First-principles data

cubic AlP
functional: DFT-r2SCAN
lattice thermal conductivity along a at 300 K by the Boltzmann equation in r2SCAN: 106.58 W/(m K)
lattice thermal conductivity along b at 300 K by the Boltzmann equation in r2SCAN: 106.58 W/(m K)
lattice thermal conductivity along c at 300 K by the Boltzmann equation in r2SCAN: 106.58 W/(m K)
free path beyond which half of the heat is carried at 300 K by the Boltzmann equation in r2SCAN: 192.4 nm
mean lattice thermal conductivity with one isotope of each element at 300 K by the Boltzmann equation in r2SCAN: 106.58 W/(m K)
share of the heat-carrying phonons' scattering that is by four-phonon collisions at 300 K by the Boltzmann equation in r2SCAN: 8.5 %
experiment: thermal conductivity 0.9 W/(cm K) (zincblende), thermal conductivity 92 W/(m K) (sphalerite, 300 K)

Sc3PtAu2 (space group P4/mmm)
functional: DFT-r2SCAN
permittivity at 633 nm (ε1): -4.2
permittivity at 633 nm (ε2): 5.1

Cr2GaB (space group P6_3/mmc)
functional: PET-OMat-S (machine-learned potential)
remark: without LO-TO splitting
highest zone-center phonon: 703 cm-1

LaGa2Br5 (space group C2/c)
functional: r²SCAN+rVV10
formation energy: -1.32 eV/atom

CsCd4P3 (space group P4/mmm)
functional: r²SCAN+rVV10
hole mass (in the ab plane): 1.0 m_e
hole mass (along c): 0.29 m_e

Ba2Zn3Al5 (space group P-4m2)
functional: DFT-r2SCAN
absorption of a small sphere in water (400 to 700 nm): 14 μm²/μm³
absorption of a small sphere in water (700 to 1350 nm): 5.8 μm²/μm³

C8H6Cl2LiN2O5 (space group P-1)
functional: r²SCAN+rVV10
energy above hull: 311 meV/atom
cohesive energy: 4.86 eV/atom
density: 1.72 g/cm³

Co(VO)2(PO4)2 (space group P2_1/c), at 600 K
functional: r²SCAN+U
median free path (heat carriers): 10 nm
median speed (heat carriers): 3.5 km/s
median lifetime (heat carriers): 2.6 ps

Mg(0001) on top of SrHg(110), lattice match 4
functional: r²SCAN+rVV10
work of separation: 1.16 J/m²
shortest distance across: 2.82 Å
contact potential: 0.919 eV

In7GaO12 (space group C2/c), In on Ga's site, in the growth that favours it most
functional: r²SCAN with HSE06 band edges
remark: Its formation energy is below zero at every Fermi level, so either the crystal takes up this defect in bulk, or a competing phase that would limit it isn't listed
formation energy with Fermi level in mid gap: -0.24 eV

SrLaAgTe3 (space group Pnma)
functional: r²SCAN+rVV10
formation energy: -1.47 eV/atom

Fe2P2O7 (space group C2/m)
functional: PBE0
magnetic moment: 0.73 μB/atom

ThSF2 (space group Pmmn)
functional: DFT-PBEsol
lowest optical phonon at the zone centre (negative if imaginary): 70.18 cm⁻¹

PuScSn6 (space group P4/mmm)
functional: DFT-r2SCAN
field gradient Vzz (Sc): -0.47 ×10²¹ V/m²
field gradient's asymmetry (Sc): 0.03
quadrupole coupling size (Sc): 2.50 MHz
highest NQR line (Sc): 0.536 MHz

Mg2SnGeN4 (space group I-4)
functional: DFT-r2SCAN
volume: 12.8 Å³/atom

La2MgRu (space group Cmcm)
functional: r²SCAN+rVV10
mean interband ε2 from 800 to 2500 nm: 33

MnV(PO4)2 (space group P1)
functional: r²SCAN+U
elastic constant (C44): 58.1 GPa
elastic constant (C55): 57.2 GPa
elastic constant (C66): 46.2 GPa
elastic constant (C14): -4.7 GPa
elastic constant (C15): 1.4 GPa
elastic constant (C16): 14.0 GPa

AgAuP3 (space group C2/m), hole transport
functional: r²SCAN with spin–orbit coupling
remark: The undoped crystal's own electrons and holes change the coefficient by 10 μV/K or more up to 10¹⁸ per cm³ at 300 K, up to 10¹⁹ at 600 K and up to 10²⁰ at 900 K, and the second set's often at heavier doping and lower temperature too. Those values, of which some even have their sign reversed, hang on the gap, and on giving electrons and holes the same relaxation time. r2SCAN usually makes a gap too narrow. HSE06 gives these bands a gap of 0.56 eV
Seebeck coefficient at 900 K (doping 1e+18 per cm³): -75 μV/K
Seebeck coefficient at 900 K (doping 1e+19 per cm³): 14 μV/K
Seebeck coefficient at 900 K (doping 1e+20 per cm³): 174 μV/K
Seebeck coefficient at 900 K (doping 1e+21 per cm³): 85 μV/K

orthorhombic ErCoO3
functional: r²SCAN+U
electron effective mass: 1.40 m_e

Ag2PdCl4 (space group Cmce)
functional: DFT-r2SCAN
field gradient Vzz (Ag): -4.38 ×10²¹ V/m²
field gradient's asymmetry (Ag): 0.04

9R-ZnS (space group R3m)
functional: DFT (LDA)
volume: 18.7 Å³/atom
experiment: ZnS (8-layer polytype, P63mc): volume 19.71 Å³/atom (diffraction)

NbV4W (space group F-43m)
functional: DFT-r2SCAN
unscreened plasma energy of free electrons: 3.41 eV
lowest plasmon: 21.23 eV
sunlight absorbed by an opaque piece: 39 %
daylight through a 10 nm film: 10 %
mean interband ε2 from 800 to 2500 nm: 41

Sc4SiTe3 (space group P2/c), (010) surface, ending in 2 Te over 2 Sc
functional: DFT-r2SCAN
work function: 3.49 eV

Ba2Sr2Mg (space group I4/mmm)
functional: DFT-r2SCAN
magnetic moment: 0.10 μB/atom

Ta2Ru3 (space group I4/mmm)
functional: DFT-r2SCAN
permittivity at 633 nm (ε1): 15
permittivity at 633 nm (ε2): 27

LaCo2As2 (space group I4/mmm), (1 0 1) surface plane, terminated by a half layer of La over Co
functional: DFT-r2SCAN
outer atoms move out from slab middle (La): -0.24 Å

famatinite Cu3SbS4, Zr_Sb, 1 in 4
functional: rev-vdW-DF2
density of states within about 0.4 eV of the Fermi level: 0.405 states/eV per atom

MgS (space group I4/mcm)
functional: r²SCAN, harmonic
lowest optical phonon at Γ (negative if imaginary) by r2SCAN: 77 cm⁻¹
highest phonon at Γ without the LO shift by r2SCAN: 386 cm⁻¹
lowest phonon among the waves that double the cell (negative if imaginary) by r2SCAN: 23 cm⁻¹
most imaginary phonon (negative, or 0 if there is none) by r2SCAN: 0 cm⁻¹
top of the phonon spectrum by r2SCAN: 434 cm⁻¹
mean phonon frequency by r2SCAN: 232 cm⁻¹
experiment: MgS (Fm-3m): highest zone-centre phonon 240 cm⁻¹ (infrared spectroscopy)

BeAlAsPo (space group R3m), temperature: 300
functional: r²SCAN+rVV10
lattice thermal conductivity along c at 300 K by the Boltzmann equation in r2SCAN: 35.28 W/(m K)

CaLaPd5P2 (space group P4/mmm)
functional: DFT-r2SCAN
elastic constant (C11): 174 GPa
elastic constant (C12): 86.0 GPa
elastic constant (C13): 98.4 GPa
elastic constant (C33): 169 GPa
elastic constant (C44): 61.2 GPa
elastic constant (C66): 47.2 GPa

Ca2HfMoO6 (space group P21/c)
functional: r²SCAN+U shifted to the HSE06 gap
theoretical onset above band gap: 0.14 eV
onset of direct absorption at 10 per μm: 2.15 eV
direct absorption at 589 nm: 7.9 per μm
efficiency of an ideal solar cell 0.5 μm thick by direct absorption: 14.3 %

RbNa2YCl6 (space group R3)
functional: r²SCAN+rVV10
electron effective mass: 11.00 m_e